DFT (r2SCAN) predicts that LaIn3 (I4/mmm) has an energy above the convex hull of 71 meV/atom, a cohesive energy per atom of 3.31 eV/atom, an electronic DOS g(EF) of 0.59 per eV per atom, a band-structure Sommerfeld coefficient γ_band of 5.56 mJ/(mol K²) and a theoretical density of 7.31 g/cm3. Measurements on LaIn3 (Pm-3m) find a Sommerfeld coefficient of 6.28 mJ/(mol K²).
DFT (r2SCAN) gives Y3Pt5Si (Imma) an energy above the convex hull of 0.0 meV/atom, a cohesive energy per atom of 6.34 eV/atom, an electronic DOS g(EF) of 0.44 per eV per atom, a band-structure Sommerfeld coefficient γ_band of 9.36 mJ/(mol K²), a theoretical density of 12.41 g/cm3 and a formation energy E_f calculated with spin–orbit coupling (SOC) of -1.263 eV/atom.
DFT (r2SCAN) predicts that Ti4Al2CN (P-3m1) has an energy above the convex hull of 4 meV/atom, a cohesive energy per atom of 5.83 eV/atom, an electronic DOS g(EF) of 0.51 per eV per atom, a band-structure Sommerfeld coefficient γ_band of 9.68 mJ/(mol K²) and a theoretical density of 4.19 g/cm3. As measured, Ti2AlC0.5N0.5 (alloy, 211 MAX phase, P63/mmc) has a density of 4.2 g/cm³. As measured, Ti2AlC0.5N0.5 (alloy, MAX phase, P63/mmc) has a Sommerfeld coefficient of 6 mJ/(mol K²) (low-temperature heat capacity).
r²SCAN+rVV10 gives AgSnP2Se6 (C2) an energy above the convex hull of 18 meV/atom, a cohesive energy per atom of 3.21 eV/atom, an electronic DOS g(EF) of 0.38 per eV per atom, a band-structure Sommerfeld coefficient γ_band of 8.9 mJ/(mol K²), a theoretical density of 5.01 g/cm3 and a formation energy E_f calculated with spin–orbit coupling (SOC) of -0.210 eV/atom.